ScOF (P21/c), free carriers (electrons)
functional: HSE06 with spin–orbit coupling
remark: The electrons are so heavy that they may hop rather than move in bands, which the calculation assumes
Seebeck coefficient at 600 K (doping 1e+18 per cm³): -835 μV/K
Seebeck coefficient at 600 K (doping 1e+19 per cm³): -636 μV/K
Seebeck coefficient at 600 K (doping 1e+20 per cm³): -438 μV/K
Seebeck coefficient at 600 K (doping 1e+21 per cm³): -241 μV/K

MgHgZn3S5 (R3m)
functional: PBEsol
bulk modulus: 69 GPa

C10H8N8 (P-1)
functional: r2SCAN+rVV10 shifted to the HSE06 gap
refractive index at 589 nm (at 9° from b): 1.57
refractive index at 589 nm (at 11° from a): 2.05
refractive index at 589 nm (nearly perpendicular to the ab plane): 2.37

CrZrSnO6 (P42nm), at 300 K
functional: r2SCAN+U
frequency below which heat is carried (50%): 84 cm-1
frequency below which heat is carried (90%): 207 cm-1

Fr3MnBr5 (I4/mcm)
functional: r2SCAN with spin–orbit coupling
spin magnetisation: 0.16 T

delafossite YCuO2 (R-3m), O vacancy (V_O)
functional: r2SCAN with HSE06 band edges
remark: further charges may be stable
zero phonon line (electron capture at charge +1): 2.52 eV
relaxation energy (electron capture at charge +1): 0.74 eV
mean phonon energy (electron capture at charge +1): 32 meV
lower bound on the Huang Rhys factor (electron capture at charge +1): 23.0
classical barrier to nonradiative capture (electron capture at charge +1): 1.08 eV
emission peak if radiative (electron capture at charge +1): 1.79 eV

CaCrO4 (I41/amd)
functional: r2SCAN
field gradient Vzz (Ca): 0.98 ×10²¹ V/m²
field gradient's asymmetry (Ca): 0.00
quadrupole coupling size (Ca): 0.963 MHz
highest NQR line (Ca): 0.206 MHz
field gradient Vzz (Cr): -1.47 ×10²¹ V/m²
field gradient's asymmetry (Cr): 0.00
experiment: quadrupole coupling = 0.96 MHz (for Ca, for ⁴³Ca, by solid-state nuclear magnetic resonance, on a powder)

CsCl-type TlBr, on the r2SCAN+rVV10 structure
functional: r2SCAN+rVV10 with independent particles and HSE06's gap, at long wavelengths
refractive index: 2.40
birefringence: 0.000
experiment: refractive index = 2.37

AgSn3Cl7 (P21)
functional: r2SCAN+rVV10
electrons per atom (filled shells, Ag 4d): 9.9
band centre from the valence band top (filled shells, Ag 4d): -2.04 eV
electrons per atom (filled shells, Sn 5s): 1.9
band centre from the valence band top (filled shells, Sn 5s): -4.92 eV
electrons per atom (filled shells, Sn 5p): 1.4
electrons per atom (filled shells, Cl 3p): 5.4

ScRh4ZnIn2 (P4/mmm)
functional: r2SCAN
unscreened plasma energy of free electrons: 3.66 eV
least unscreened plasma energy over polarisations: 3.56 eV
lowest plasmon: 13.03 eV
sunlight absorbed by an opaque piece: 47 %
daylight through a 10 nm film: 23 %
width of hyperbolic range: 0.00 eV

RhIr6Pt (P4/mmm)
functional: r2SCAN
nearest neighbours (Ir–Ir): 2.70 Å
nearest neighbours (Rh–Ir): 2.70 Å
nearest neighbours (Ir–Pt): 2.72 Å

škáchaite (CaCo(CO3)2)
functional: r2SCAN+U
shear modulus: 42.1 GPa
Young's modulus: 111 GPa
Poisson ratio: 0.32
density: 3.39 g/cm³
hydrostatic bulk modulus: 99.5 GPa
universal anisotropy index: 1.6

Zr4SnC2S (P-6m2)
functional: r2SCAN
mean Bader charge (Zr): 1.71 e
mean Bader charge (Sn): -1.00 e
mean Bader charge (C): -2.21 e
mean Bader charge (S): -1.41 e

AgMg2AlSe4 (I-42m), holes
functional: r2SCAN with spin–orbit coupling
Seebeck coefficient at 300 K (doping 1e+18 per cm³): 734 μV/K
Seebeck coefficient at 300 K (doping 1e+19 per cm³): 536 μV/K
Seebeck coefficient at 300 K (doping 1e+20 per cm³): 340 μV/K
Seebeck coefficient at 300 K (doping 1e+21 per cm³): 155 μV/K

ThTa2O7 (C2/m), holes
functional: r2SCAN with spin–orbit coupling
Seebeck coefficient at 600 K (doping 1e+18 per cm³): 714 μV/K
Seebeck coefficient at 600 K (doping 1e+19 per cm³): 516 μV/K
Seebeck coefficient at 600 K (doping 1e+20 per cm³): 318 μV/K
Seebeck coefficient at 600 K (doping 1e+21 per cm³): 128 μV/K

C6F6 (P21/c)
functional: DD-PBE0
calculated band gap: 7.01 eV
experiment: C6F6 (fluorographene): optical gap = 3.8 eV (298 K, sheets dispersed in acetone, band-to-band emission peak, photoluminescence)